Computed values

- Sc2O (Pn-3m): r2SCAN magnetic moment per atom 0.00 Bohr magnetons per atom
- Hf2WO7 (P2_1/c): r2SCAN+rVV10 calculated direct band gap 3.07 eV
- BiTeSe (C2/m): HSE06+SOC electrical conductivity per relaxation time σ/τ of the undoped material in its most conductive direction at 300 K 0.58 ×10¹⁸ per Ω m s, electrical conductivity per relaxation time σ/τ of the undoped material in its most conductive direction at 600 K 2.4 ×10¹⁸ per Ω m s, electrical conductivity per relaxation time σ/τ of the undoped material in its most conductive direction at 900 K 5.8 ×10¹⁸ per Ω m s, second-largest eigenvalue of the σ/τ tensor at zero doping and 300 K 0.32 ×10¹⁸ per Ω m s, second-largest eigenvalue of the σ/τ tensor at zero doping and 600 K 1.8 ×10¹⁸ per Ω m s, second-largest eigenvalue of the σ/τ tensor at zero doping and 900 K 5.4 ×10¹⁸ per Ω m s
- Pd9Al2Bi (P4/mmm): r2SCAN (ρλ)_max (worst transport axis) 17.6 ×10⁻¹⁶ Ω m²
- Y2Pd3AgSn4 (P-4m2): r2SCAN heat of formation -0.64 eV per atom
- Ba2RuIrSi2 (P-4m2): r2SCAN+rVV10 DOS at E_F 0.44 per eV per atom
- B1 strontium selenide: optB88-vdW cell volume per atom 30.7 Å3/atom; vs lab value: volume = 30.23 Å³/atom (diffraction)
- V11Ni (Immm): PET-OMat-S (machine-learned potential) lowest zone-centre optic mode frequency (negative when imaginary) 142.5 cm-1
- SrCuSb (P-6m2): TM heat of formation -0.66 eV per atom
- K2CaBr4 (Pbam): diffusion Monte Carlo on cohesion (with LDA's fixed nodes, against r2SCAN) DMC correction to the cohesive energy 0.08 eV per atom
- Li2UNpN4 (I-4m2): r2SCAN spacing between the uppermost valence band and the next one of like spin 0.02 eV
- MgMn3Fe3P4 (P-6m2): r2SCAN volume scaling exponent of the magnetic moment 0.39, bulk modulus (K) 171 GPa